trigonal SnSi6C [P3m1, No. 156] by HSE06 => incompressibility 94 GPa
orthorhombic Rh5AgZn6 [Immm, No. 71] by r2SCAN => incompressibility 179 GPa
CrB [Cmcm] by r2SCAN => incompressibility 285 GPa [experimental value: bulk modulus 269 GPa (powder, X-ray diffraction under hydrostatic compression)]
orthorhombic LuB2C [Pbam, No. 55] by r2SCAN => incompressibility 195 GPa
tetragonal MgGa [I4_1/a, No. 88] by r2SCAN => incompressibility 57 GPa
orthorhombic LaNi3Rh2 [Cmmm, No. 65] by r2SCAN => incompressibility 169 GPa
hexagonal HoRhIn [P-62m, No. 189] by r2SCAN => incompressibility 110 GPa
monoclinic CaInO2I [C2/m, No. 12] by MACE-MPA-0 (machine-learned potential) => incompressibility 52 GPa
triclinic TiV5 [P-1, No. 2] by r2SCAN => incompressibility 143 GPa
tetragonal Ni3Co4Ga [P4/mmm, No. 123] by MACE-MPA-0 (machine-learned potential) => incompressibility 189 GPa
cubic Ag3TaTe4 [P-43m, No. 215] by r2SCAN => incompressibility 20 GPa
AuAsO4 [C2/c] by r2SCAN+U => incompressibility 28 GPa
hexagonal Ni3In2Ge [P6/mmm, No. 191] by PBEsol => incompressibility 130 GPa
K2CdPb [Cmcm] by optB88-vdW => incompressibility 16 GPa
Co2Al3 [P-3m1] by PBEsol => incompressibility 150 GPa
CaMnFe4O8 [R3m] by r2SCAN+U => incompressibility 158 GPa
Sc3Pd2Ni [P4/mmm] by PBEsol => incompressibility 122 GPa
orthorhombic AgZnIn2 [Amm2, No. 38] by r2SCAN => incompressibility 59 GPa
orthorhombic Y2Co3RuSi2Ge2 [Pmm2, No. 25], (1+1) SL by PET-OMat-S (machine-learned potential) => incompressibility 134 GPa
hexagonal ScCo3Ru3P4 [P-6m2, No. 187] by r2SCAN => incompressibility 230 GPa
monoclinic LaYV2O6 [P2_1/m, No. 11] by r2SCAN => incompressibility 188 GPa
PdSiS3 [C2/m] by r2SCAN+rVV10 => incompressibility 28 GPa
wurtz-stannite Ag2MnSnS4 by r2SCAN => incompressibility 56 GPa
tetragonal Y3Pd12Bi [P4/mmm, No. 123] by r2SCAN => incompressibility 140 GPa